## YCI (C2/m), sheet, 2 layers
PBE+D3(BJ) results
cleavage energy: 0.28 J/m2

## IrCu (P4/mmm, #123)
PBEsol results
density of states within about 0.2 eV of the Fermi level: 1.498 states/eV per atom
mean Fermi velocity: 3.499 10⁵ m/s
shear modulus (Hill average): 84.65 GPa
Young's modulus (Hill average): 229.2 GPa
elastic constant C11: 404.6 GPa
elastic constant C12: 205.8 GPa

## CsPd2P2 (Cmcm, #63)
r2SCAN+rVV10 results
density: 5.57 g/cm³
energy above competing phases: -7 meV/atom
cohesive energy: 3.95 eV/atom
states at Fermi level: 0.28 per eV per atom

## Ti2VAs2 (I4/mmm, #139)
r2SCAN results
formation energy: -0.90 eV/atom

## SnS, doped with 10^20 cm⁻³ Na, grown at 700 °C with anion share 1
r2SCAN results
log10 of the holes per cm³: 20.45
log10 of the solubility per cm³: 20.73
supersaturation: -0.263 eV

## Sr2(TeO3)Br2 (P1)
r2SCAN results
formation energy: -2.14 eV/atom

## V3Si4O10F2 (C2/m, #12)
r2SCAN+rVV10 results
density: 3.40 g/cm³
cohesive energy: 6.29 eV/atom

## Lu2O2IBr (P4/nmm, #129)
rev-vdW-DF2 results
volume: 21.2 Å³/atom

## In4Se3S (Pm, #6), sheet, 1 ML
r2SCAN+D3(BJ) results
cleavage energy: 0.25 J/m2

## LiMnRuBr6 (P2/m, #10)
r2SCAN+U+rVV10 results
calculated least direct gap: 0.41 eV

## Bi4Ti2SnO12 (R3)
r2SCAN results
formation energy: -1.99 eV/atom

## rhombohedral LN (R3c, #161)
HSE06@PBE results
calculated band gap: 5.46 eV
experiment: optical gap = 3.8 eV (single crystal, onset of fundamental absorption, approximate)

## KScS2 (R-3m)
r2SCAN+rVV10 results
volume: 22.7 Å³/atom
experiment: volume = 22.76 Å³/atom (292 K, diffraction)

## Li2MgSb2O7 (I4/mmm, #139), at 12 gigapascals
r2SCAN+rVV10 results
calculated smallest direct gap: 2.869 eV

## CuPN2 (R-3m)
r2SCAN results
volume: 9.0 Å³/atom

## cubic perovskite rubidium niobate
r2SCAN results
net magnetic moment: 0.00 μB/atom